Computed values

At the r²SCAN+rVV10 level, Mg2HgTe3 (Cc) shows a κ_ph,a (300 K, r2SCAN BTE) of 1.20 W m⁻¹ K⁻¹, a lattice thermal conductivity along the b axis at room temperature (BTE, r2SCAN) of 1.06 W m⁻¹ K⁻¹, a phonon thermal conductivity along the c axis at room temperature from r2SCAN Boltzmann transport calculations of 1.27 W m⁻¹ K⁻¹, a phonon MFP at 50% of cumulative κ_L at room temperature from the Boltzmann transport equation with r2SCAN of 73.8 nm, an isotropic average of the lattice thermal conductivity tensor at room temperature without isotopic disorder (phonon Boltzmann equation, r2SCAN meta-GGA) of 1.19 W m⁻¹ K⁻¹ and a four-phonon contribution to the total scattering rate of heat-carrying phonons at room temperature (BTE, r2SCAN) of 25.2 %.

According to r²SCAN, CaO6Pt3 (C2/m, monoclinic) has a κ_ph,a (300 K, r2SCAN BTE) of 23.09 W m⁻¹ K⁻¹, a lattice thermal conductivity along the b axis at room temperature (BTE, r2SCAN) of 27.61 W m⁻¹ K⁻¹, a phonon thermal conductivity along the c axis at room temperature from r2SCAN Boltzmann transport calculations of 10.07 W m⁻¹ K⁻¹, a phonon MFP at 50% of cumulative κ_L at room temperature from the Boltzmann transport equation with r2SCAN of 72.6 nm, an isotropic average of the lattice thermal conductivity tensor at room temperature without isotopic disorder (phonon Boltzmann equation, r2SCAN meta-GGA) of 19.21 W m⁻¹ K⁻¹ and a four-phonon contribution to the total scattering rate of heat-carrying phonons at room temperature (BTE, r2SCAN) of 5.1 %.

In the lab, NiS2 (Pa-3) shows a thermal conductivity of 6.7 W/(m K) (polycrystal, 300 K, PPMS thermal transport option). According to r²SCAN, cubic NiS2 (remark: without scattering by spins) has a κ_ph,a (300 K, r2SCAN BTE) of 10.67 W m⁻¹ K⁻¹, a lattice thermal conductivity along the b axis at room temperature (BTE, r2SCAN) of 10.67 W m⁻¹ K⁻¹, a phonon thermal conductivity along the c axis at room temperature from r2SCAN Boltzmann transport calculations of 10.67 W m⁻¹ K⁻¹, an isotropic average of the lattice thermal conductivity tensor at room temperature without isotopic disorder (phonon Boltzmann equation, r2SCAN meta-GGA) of 11.03 W m⁻¹ K⁻¹ and a lattice thermal conductivity along the most conductive direction at room temperature (BTE, r2SCAN) of 10.67 W m⁻¹ K⁻¹.

At the r²SCAN+rVV10 level, BeCdSn2As4 (I-42m) shows a κ_ph,a (300 K, r2SCAN BTE) of 14.97 W m⁻¹ K⁻¹, a lattice thermal conductivity along the b axis at room temperature (BTE, r2SCAN) of 14.97 W m⁻¹ K⁻¹, a phonon thermal conductivity along the c axis at room temperature from r2SCAN Boltzmann transport calculations of 11.64 W m⁻¹ K⁻¹, a phonon MFP at 50% of cumulative κ_L at room temperature from the Boltzmann transport equation with r2SCAN of 215.7 nm, an isotropic average of the lattice thermal conductivity tensor at room temperature without isotopic disorder (phonon Boltzmann equation, r2SCAN meta-GGA) of 14.42 W m⁻¹ K⁻¹ and a four-phonon contribution to the total scattering rate of heat-carrying phonons at room temperature (BTE, r2SCAN) of 12.7 %.

At the r²SCAN+rVV10 level, Se3TeZn4 (P-43m, cubic) shows a κ_ph,a (300 K, r2SCAN BTE) of 13.91 W m⁻¹ K⁻¹, a lattice thermal conductivity along the b axis at room temperature (BTE, r2SCAN) of 13.91 W m⁻¹ K⁻¹, a phonon thermal conductivity along the c axis at room temperature from r2SCAN Boltzmann transport calculations of 13.91 W m⁻¹ K⁻¹, a phonon MFP at 50% of cumulative κ_L at room temperature from the Boltzmann transport equation with r2SCAN of 171.1 nm, an isotropic average of the lattice thermal conductivity tensor at room temperature without isotopic disorder (phonon Boltzmann equation, r2SCAN meta-GGA) of 14.47 W m⁻¹ K⁻¹ and a four-phonon contribution to the total scattering rate of heat-carrying phonons at room temperature (BTE, r2SCAN) of 17.0 %.

According to r²SCAN, AlSe3Y (Pm, monoclinic) has a κ_ph,a (300 K, r2SCAN BTE) of 0.80 W m⁻¹ K⁻¹, a lattice thermal conductivity along the b axis at room temperature (BTE, r2SCAN) of 3.02 W m⁻¹ K⁻¹, a phonon thermal conductivity along the c axis at room temperature from r2SCAN Boltzmann transport calculations of 0.96 W m⁻¹ K⁻¹, a phonon MFP at 50% of cumulative κ_L at room temperature from the Boltzmann transport equation with r2SCAN of 9.7 nm, an isotropic average of the lattice thermal conductivity tensor at room temperature without isotopic disorder (phonon Boltzmann equation, r2SCAN meta-GGA) of 1.66 W m⁻¹ K⁻¹ and a four-phonon contribution to the total scattering rate of heat-carrying phonons at room temperature (BTE, r2SCAN) of 20.0 %.

At the r²SCAN level, Cd3Ga2Te6 (C2, monoclinic) shows a κ_ph,a (300 K, r2SCAN BTE) of 2.40 W m⁻¹ K⁻¹, a lattice thermal conductivity along the b axis at room temperature (BTE, r2SCAN) of 2.47 W m⁻¹ K⁻¹, a phonon thermal conductivity along the c axis at room temperature from r2SCAN Boltzmann transport calculations of 2.82 W m⁻¹ K⁻¹, a phonon MFP at 50% of cumulative κ_L at room temperature from the Boltzmann transport equation with r2SCAN of 94.6 nm, an isotropic average of the lattice thermal conductivity tensor at room temperature without isotopic disorder (phonon Boltzmann equation, r2SCAN meta-GGA) of 2.63 W m⁻¹ K⁻¹ and a four-phonon contribution to the total scattering rate of heat-carrying phonons at room temperature (BTE, r2SCAN) of 12.5 %.

According to r²SCAN, Sr4Ta2O9 (P-3c1) has a κ_ph,a (300 K, r2SCAN BTE) of 1.70 W m⁻¹ K⁻¹, a lattice thermal conductivity along the b axis at room temperature (BTE, r2SCAN) of 1.70 W m⁻¹ K⁻¹, a phonon thermal conductivity along the c axis at room temperature from r2SCAN Boltzmann transport calculations of 2.05 W m⁻¹ K⁻¹, a phonon MFP at 50% of cumulative κ_L at room temperature from the Boltzmann transport equation with r2SCAN of 10.2 nm, an isotropic average of the lattice thermal conductivity tensor at room temperature without isotopic disorder (phonon Boltzmann equation, r2SCAN meta-GGA) of 1.84 W m⁻¹ K⁻¹ and a four-phonon contribution to the total scattering rate of heat-carrying phonons at room temperature (BTE, r2SCAN) of 6.5 %.

At the r²SCAN level, Ga2O5Zn2 (R3m, rhombohedral) shows a κ_ph,a (300 K, r2SCAN BTE) of 10.80 W m⁻¹ K⁻¹, a lattice thermal conductivity along the b axis at room temperature (BTE, r2SCAN) of 10.80 W m⁻¹ K⁻¹, a phonon thermal conductivity along the c axis at room temperature from r2SCAN Boltzmann transport calculations of 9.18 W m⁻¹ K⁻¹, a phonon MFP at 50% of cumulative κ_L at room temperature from the Boltzmann transport equation with r2SCAN of 26.4 nm, an isotropic average of the lattice thermal conductivity tensor at room temperature without isotopic disorder (phonon Boltzmann equation, r2SCAN meta-GGA) of 10.48 W m⁻¹ K⁻¹ and a four-phonon contribution to the total scattering rate of heat-carrying phonons at room temperature (BTE, r2SCAN) of 6.8 %.

In experiments on AgGaSe2 (I-42d), the thermal conductivity is 1.1 W/(m K) (single crystal, in the basal plane) and the thermal conductivity is 1 W/(m K) (single crystal, along c). At the r²SCAN level, chalcopyrite AgGaSe2 shows a κ_ph,a (300 K, r2SCAN BTE) of 0.86 W m⁻¹ K⁻¹, a lattice thermal conductivity along the b axis at room temperature (BTE, r2SCAN) of 0.86 W m⁻¹ K⁻¹, a phonon thermal conductivity along the c axis at room temperature from r2SCAN Boltzmann transport calculations of 0.74 W m⁻¹ K⁻¹, a phonon MFP at 50% of cumulative κ_L at room temperature from the Boltzmann transport equation with r2SCAN of 8.3 nm, an isotropic average of the lattice thermal conductivity tensor at room temperature without isotopic disorder (phonon Boltzmann equation, r2SCAN meta-GGA) of 0.83 W m⁻¹ K⁻¹ and a four-phonon contribution to the total scattering rate of heat-carrying phonons at room temperature (BTE, r2SCAN) of 35.6 %.